According to r2SCAN+rVV10, Ta$_4$BTe$_8$ [Pbam, orthorhombic] has an interband part of Im ε(ω) at a photon energy of 0.5 eV of 21, an interband part of Im ε(ω) at a photon energy of 0.75 eV of 19, an interband part of Im ε(ω) at a photon energy of 1 eV of 13, an interband part of Im ε(ω) at a photon energy of 1.25 eV of 14, an interband part of Im ε(ω) at a photon energy of 1.5 eV of 11 and an interband part of Im ε(ω) at a photon energy of 2 eV of 9.1. At the r2SCAN level, TiCa$_2$O$_4$ [Pnma, orthorhombic] shows a relative change in cell parameter a (%) for a relative volume change of 1% of 0.48, a percent change in lattice parameter b per 1% change in volume of 0.34 and a linear strain along c (%) per 1% increase in volume of 0.18. According to r2SCAN+U, WMnZn$_2$O$_6$ [R3, rhombohedral] has an unsigned on-site spin magnetic moment (Mn, w/ SOC) of 4.16 μ_B. According to r2SCAN+rVV10 with HSE06 band edges, Pm-3m FeRh(110) on P-43m Cu3VS4(110) (remark: this method failed a lab check: a barrier's change between two metals on one substrate) has an n-type SBH of 0.527 eV and a p-type SBH of 1.48 eV. According to r2SCAN, amorphous Ge$_{21}$P$_6$Se$_{65}$S$_8$ (remark: a learned potential made the glass) has a DC dielectric constant of 7.609. According to PBEsol, Sn$_2$SiGe$_3$ [P3m1, trigonal] has a density of states within about 0.2 eV of the Fermi energy of 0.064 states/eV per atom, a Hill-averaged shear modulus G$_H$ of 35.15 GPa, a Hill-averaged Young's modulus of 87.99 GPa, a second-order elastic constant C$_{11}$ of 108.1 GPa, a second-order elastic constant C$_{12}$ of 36.09 GPa and a second-order elastic constant C$_{13}$ of 30.65 GPa. At the r2SCAN level, Rh$_2$Cm$_2$O$_7$ [Fd-3m, cubic] shows an intraband plasma frequency of 1.52 eV, an rms electron group velocity at E$_F$ of 1.94 ×10⁵ m/s, a ρλ of 44.1 ×10⁻¹⁶ Ω m² and a spin polarisation of the current of 100 %. According to r2SCAN+rVV10+SOC, Au$_4$Pd$_3$Sc$_2$ [C2/m, monoclinic] has a density of states within about 0.4 eV of the Fermi energy of 0.442 states/eV per atom. According to HSE06 with spin–orbit coupling, hole carriers in ZrO$_2$ [Pca2$_1$, orthorhombic] has a peak thermoelectric power factor per relaxation time at room temperature of 12 ×10¹⁰ W/(m K² s), a peak thermoelectric power factor per relaxation time at 600 K of 32 ×10¹⁰ W/(m K² s) and a peak thermoelectric power factor per relaxation time at 900 K of 45 ×10¹⁰ W/(m K² s). According to r2SCAN, layered perovskite Nb$_2$Sr$_2$O$_7$ [Cmc2$_1$, orthorhombic] has a d$_{NN}$(Nb–O) of 1.82 Å and a d$_{NN}$(Sr–O) of 2.47 Å. At the HSE06 level, Ag$_3$KF$_6$ [Cmmm, orthorhombic] shows a calculated E$_g$ (one spin channel) of 1.73 eV. At the HSE06 level, an interstitial nitrogen atom in amorphous La$_{18.18}$Hf$_{18.18}$O$_{63.64}$ (at.%) (remark: this method missed its lab check; a learned potential made the glass) shows a trap level σ over sites (vertical transition -3 → -2, energies from E$_v$) of 0.15 eV. At the B3LYP level, SiO$_2$ [P1, triclinic] shows a calculated band gap E$_g$ of 7.82 eV. Measurements on SiO2 (phase not stated) find a band gap of 9.0 eV (300 K). According to HSE06, C$_{26}$H$_{32}$Cl$_4$N$_4$O$_2$Pt [P-1, triclinic] has a calculated minimum direct energy gap of 2.66 eV, a calculated band gap including spin-orbit coupling of 2.69 eV and a calculated direct band gap with SOC of 2.71 eV. According to r2SCAN, Al$_4$Se$_4$TeS [Pmm2, orthorhombic] has a hole effective mass (harmonic mean over directions) of 1.550 m_0. At the HSE06 with spin–orbit coupling level, metacinnabar (HgS) shows a density of states effective mass for electrons of 0.047 m_0, an effective density of states at the conduction band edge at room temperature of 2.5e+17 cm⁻³, a hole mass of 0.71 m_0, a DOS effective mass m*$_{DOS}$ (holes) of 1.1 m_0 and a valence band effective density of states N$_v$ at room temperature of 2.8e+19 cm⁻³. According to r2SCAN with spin–orbit coupling, IrNbGe [Pnma, orthorhombic] (remark: The undoped crystal's own electrons and holes change the coefficient by 10 μV/K or more up to 10²¹ per cm³ at 300 K, up to 10²¹ at 600 K and up to 10²¹ at 900 K, and the second set's often at heavier doping and lower temperature too. Those values, of which some even have their sign reversed, hang on the overlap, and on giving electrons and holes the same relaxation time) has a c-axis electrical conductivity per relaxation time σ/τ of the undoped material at room temperature of 35 ×10¹⁸ per Ω m s, a c-axis electrical conductivity per relaxation time σ/τ of the undoped material at 600 K of 36 ×10¹⁸ per Ω m s and a c-axis electrical conductivity per relaxation time σ/τ of the undoped material at 900 K of 38 ×10¹⁸ per Ω m s. At the HSE06 level, Ba$_5$Si$_2$N$_6$ [C2/m, monoclinic] shows a calculated minimum direct energy gap of 2.09 eV and a calculated band gap including spin-orbit coupling of 1.97 eV. At the r2SCAN+rVV10 level, ordered Ge$_{0.875}$Si$_{0.125}$ [P-43m, cubic] shows an E$_{form}$ of 0.00 eV/atom. At the HSE06 level, the boron-vacancy pair (B$_{Be}$–V$_{Be}$) in wurtzite BeO [P6$_3$mc, hexagonal] (remark: some electrons of B_Be–v_Be(-5) may be the host's own; B_Be–v_Be(-5) may not be converged; shallow levels aren't counted) shows a lowest stable net charge of -5 e. According to r2SCAN, Li3MnAg4Sn4 [P-43m] has a magnetization M of 0.33 μB per atom. According to r2SCAN, the Pd$_2$NdO$_4$ (211) surface [I4$_1$/a, tetragonal] (outermost layer Pd, subsurface O) has a workfunction of 4.55 eV. At the r2SCAN level, Pt$_4$Ti$_2$HfSb$_4$ [I-42m, tetragonal] shows an elastic shear modulus of 50.7 GPa, a Young's modulus E of 135 GPa, a Poisson's ratio σ of 0.33, a ρ of 10.6 g/cm³, a bulk modulus B of 131 GPa and an A^U of 0.30. At the r2SCAN level, NaSbCl2F4 [P42/m] shows a mean onsite force constant of the sodium atoms of 41 N/m, a mean onsite force constant of the antimony atoms of 634 N/m, a mean onsite force constant of the chlorine atoms of 100 N/m and a mean onsite force constant of the fluorine atoms of 145 N/m. At the r2SCAN level, Na$_2$NHSO$_3$ [Pccn, orthorhombic] shows an E$_{form}$ of -1.38 eV/atom. At the r2SCAN with HSE06 band edges level, a lithium-on-niobium antisite defect in ilmenite-type NbLiO$_3$ (remark: further charges may be stable) shows a trap level E$_t$ − E$_v$ (4+/3+) of 0.55 eV, a trap depth E$_c$ − E$_t$ (4+/3+) of 4.95 eV, a trap level E$_t$ − E$_v$ (3+/2+) of 1.11 eV, a trap depth E$_c$ − E$_t$ (3+/2+) of 4.39 eV, a trap level E$_t$ − E$_v$ (2+/+) of 1.37 eV and a trap depth E$_c$ − E$_t$ (2+/+) of 4.13 eV. At the r2SCAN+rVV10 level, t-Se shows a calculated band gap E$_g$ of 1.07 eV. In the lab, it shows a band gap of 1.8 eV (hexagonal selenium, quoted experimental value). According to r2SCAN+rVV10, Zr$_3$CrSe$_8$ [R-3m, rhombohedral] has an average volume per atom of 24.9 Å3/atom. At the r2SCAN+rVV10 with HSE06 band edges level, the GeI$_2$/HfSSe vdW heterojunction (remark: this method failed a lab check: barrier for holes) shows a barrier height for holes going from HfSSe to GeI$_2$ of 0.0702 eV. According to r2SCAN+rVV10, HgAgCsCl$_4$ [P2$_1$/m, monoclinic] has an average Bader charge of Cs of 0.88 e, an average Bader charge of Ag of 0.60 e, an average Bader charge of Hg of 0.85 e and an average Bader charge of Cl of -0.58 e. According to r2SCAN with HSE06 band edges, an oxygen-on-sulfur substitution in zincblende BeS (in the growth limit that most favours this defect) has an E$_{form}$ (E$_F$ at midgap) of 1.80 eV. At the r2SCAN level, InPd$_6$Mn [P4/mmm, tetragonal] shows a magnetic moment on the manganese atom of 4.14 μ_B.